DFT results

r2SCAN+rVV10 gives Ba₄Se₃S (#166) (600 K) a κ_L along a in a single 100 nm grain of 2.1 W/m-K, a phonon thermal conductivity in the b direction inside one 100 nm grain of 2.1 W/m-K and a κ_L along c in a single 100 nm grain of 1.9 W/m-K.
r2SCAN+rVV10 predicts that GaNbO₄ (gallium niobate) (#82) has a shear modulus of 7.3 GPa, a modulus of elasticity of 15.7 GPa, a negative ratio of transverse to axial strain of 0.07, a volumetric mass density of 2.68 g/cm3, a modulus of hydrostatic compression of 5.0 GPa and a universal elastic anisotropy index of 5.4.
rVV10 predicts that RhAlBr₆ (#5) has a lowest ω_opt(Γ) (< 0 if imaginary) of 70.07 1/cm.
r2SCAN predicts that KIrS₂ (#166) has an E_coh with spin-orbit coupling of 4.15 eV/atom.
r2SCAN gives K₂Zr(BO₃)₂ (#166) an absolute value of eQV_zz/h at the zirconium nucleus of 6.44 MHz, a frequency of the uppermost Zr NQR line of 1.93 MHz, a B-site V_zz of 2.70 ×10²¹ V/m², a B-site field-gradient asymmetry parameter of 0.00, an absolute value of eQV_zz/h at the boron nucleus of 2.65 MHz and a frequency of the uppermost B NQR line of 1.32 MHz.
r2SCAN gives LiAc(CO₃)₂ (#15) an electron effective mass m_e* at 18° from the (001) normal of 1.9 mₑ, an electron m* (∥ b) of 3.5 mₑ and a m_e* (18° from [100]) of 4.0 mₑ.
r2SCAN+rVV10 predicts that PbSe₂ (lead diselenide) (#205) has a cell volume per atom of 30.8 A^3/atom.
r2SCAN gives Nd₂InGe₂ (#127) an ε_2 at 0.5 eV excluding the intraband (Drude) term of 28, an ε_2 at 0.75 eV excluding the intraband (Drude) term of 22, an ε_2 at 1 eV excluding the intraband (Drude) term of 26, an ε_2 at 1.25 eV excluding the intraband (Drude) term of 28, an ε_2 at 1.5 eV excluding the intraband (Drude) term of 25 and an ε_2 at 2 eV excluding the intraband (Drude) term of 25.
r2SCAN with HSE06 band edges predicts that a nitrogen-on-oxygen substitution in Cs₅BiMo₄O₁₆ (#15) (at (0.19, 0.37, 0.26), Wyckoff 8f, defect E_form minimized over allowed chemical potentials) has a defect formation energy ΔH_D,q (q = +3, E_F = E_V) of 0.51 eV, a defect formation energy ΔH_D,q (q = +2, E_F = E_V) of 0.43 eV, a defect formation energy ΔH_D,q (q = 0, E_F = E_V) of 3.34 eV and a defect formation energy ΔH_D,q (q = -1, E_F = E_V) of 5.12 eV.
r2SCAN+U shifted to the HSE06 gap gives MnGe(BO₃)₂ (#148) a n(0) of 1.79, a high-frequency dielectric constant ε_∞ of 3.21, a n at 589 nm of 1.81, a long-wavelength refractive-index anisotropy of 0.078, a birefringence value (Δn) at λ = 589 nm of 0.081 and a reciprocal dispersive power of 59.
r2SCAN gives laurionite-type barium hydroxychloride a c_V(298 K) of 0.410 J/g·K.
r2SCAN+rVV10 gives GaAlSbAs (#160) (300 K) a κ_L along a in a single 100 nm grain of 12 W/m-K, a phonon thermal conductivity in the b direction inside one 100 nm grain of 12 W/m-K and a κ_L along c in a single 100 nm grain of 10 W/m-K.
r2SCAN+U and HSE06 gives SrCoAsO6 (P312) a high-frequency dielectric constant ε_∞ of 5.23, an ε_ionic of 8.47, an optical index n of 2.29, a linear birefringence of 0.641, a sub-bandgap reflectance of 0.153 and an electronic polarizability of 15.6 Å³ per formula unit.
r2SCAN gives Li₂NH (lithium imide) (#62) an electron effective mass along c of 0.52 mₑ, an electron m* (∥ b) of 0.59 mₑ and an electron effective mass along the a axis of 0.67 mₑ.
r2SCAN+rVV10 predicts that C3H8ClNO4 (P21/c) has an electron effective mass in a direction tilted 3 degrees from the c axis of 0.88 mₑ, an effective mass of electrons at an angle of 3° to the normal of the (100) plane of 1.6 mₑ and an electron m* (∥ b) of 1.8 mₑ.
r2SCAN + spin-orbit coupling gives Y2Ag2TeSe3 (Cm) a 600 K thermoelectric power (TEP) without doping of -13 μV K⁻¹ and a 900 K thermoelectric power (TEP) without doping of -37 μV K⁻¹.
r2SCAN gives Hg₃MgS₄ (#215) a lowest ω_opt(Γ) (< 0 if imaginary) of 19.51 1/cm.
r2SCAN gives Ni₆GaAs (#123) a J_s of 0.060 T and a spin polarisation P(E_F) of -50 %.
HSE06 predicts that wurtzite-stannite Cu2CdGeS4 (Pmn21) has a cell volume per atom of 20.1 A^3/atom. In the lab, it shows a volume of 19.85 Å³/atom (diffraction).
SevenNet-l3i5 (machine-learned potential) predicts that TaPd (#123) has a bulk modulus B of 206 GPa.
r2SCAN+rVV10 predicts that PdTeSe (#156) has a reflectance at a wavelength of 450 nm of 73 %, a reflectance at a wavelength of 550 nm of 76 %, a reflectance at a wavelength of 633 nm of 75 % and a reflectance at a wavelength of 650 nm of 75 %.
r2SCAN + spin-orbit coupling predicts that holes in NaPF6 (Fm-3m) (remark: The holes are so heavy that they may hop rather than move in bands, which the calculation assumes) has a S at carrier concentration 1e+18 cm⁻³ and T = 900 K of 919 μV K⁻¹, a S at carrier concentration 1e+19 cm⁻³ and T = 900 K of 721 μV K⁻¹, a S at carrier concentration 1e+20 cm⁻³ and T = 900 K of 522 μV K⁻¹ and a S at carrier concentration 1e+21 cm⁻³ and T = 900 K of 323 μV K⁻¹.
r2SCAN gives Y₅Nb₂O₁₂ (#12) an energy above the convex hull of 17 meV/atom, a crystal binding energy relative to isolated atoms of 7.14 eV/atom and a volumetric mass density of 5.35 g/cm3.
r2SCAN+rVV10 predicts that P63/mmc MnTe(10-10) on R-3m NaYS2(0001) has a work of separation W_sep of 0.237 J/m2, a shortest film–substrate distance of 3.39 Å and an interfacial dipole energy of 0.845 eV.